Task: estimate the PET-OMAD-S (machine-learned potential) result for RbTlO2 [R-3m, no. 166].
Answer: lowest optical phonon at the zone centre (negative if imaginary) 71.09 cm⁻¹, mean linear thermal expansion coefficient at 300 K 16.09 10⁻⁶/K, thermal expansion coefficient across the c axis at 300 K 15.94 10⁻⁶/K, thermal expansion coefficient along the c axis at 300 K 16.39 10⁻⁶/K, mean Grüneisen parameter at 300 K 1.681 and heat capacity at constant pressure at 300 K 92.36 J/(mol K)

Q: What does PBEsol give for LaZn [Pm-3m, no. 221]?
A: The mean linear thermal expansion coefficient at 300 K is 11.42 10⁻⁶/K, the mean Grüneisen parameter at 300 K is 1.096, the heat capacity at constant pressure at 300 K is 50.96 J/(mol K) and the entropy at 298.15 K is 95.94 J/(mol K).

Q: What does PBEsol give for wurtzite InN [P6_3mc, no. 186] (1.5 GPa)?
A: The lowest optical phonon at the zone centre (negative if imaginary) is 82.81 cm⁻¹, the mean linear thermal expansion coefficient at 300 K is 3.440 10⁻⁶/K, the thermal expansion coefficient across the c axis at 300 K is 3.528 10⁻⁶/K, the thermal expansion coefficient along the c axis at 300 K is 3.265 10⁻⁶/K, the mean Grüneisen parameter at 300 K is 0.693 and the heat capacity at constant pressure at 300 K is 39.06 J/(mol K).
Experimentally, InN (P63mc) at ambient pressure has a linear thermal expansion coefficient of 3.8 10⁻⁶/K (in the basal plane, 295 K) and a linear thermal expansion coefficient of 3 10⁻⁶/K (along c). Experimentally, InN (wurtzite, P63mc) at ambient pressure has a linear thermal expansion coefficient of 3.8 10⁻⁶/K (298 K) and a heat capacity of 41.87 J/(mol K) (300 K).

Task: estimate the PBEsol result for Sr2Sn [Pnma, no. 62].
Answer: lowest optical phonon at the zone centre (negative if imaginary) 50.20 cm⁻¹, mean linear thermal expansion coefficient at 300 K 15.54 10⁻⁶/K, mean Grüneisen parameter at 300 K 1.005, heat capacity at constant pressure at 300 K 74.55 J/(mol K) and entropy at 298.15 K 142.77 J/(mol K)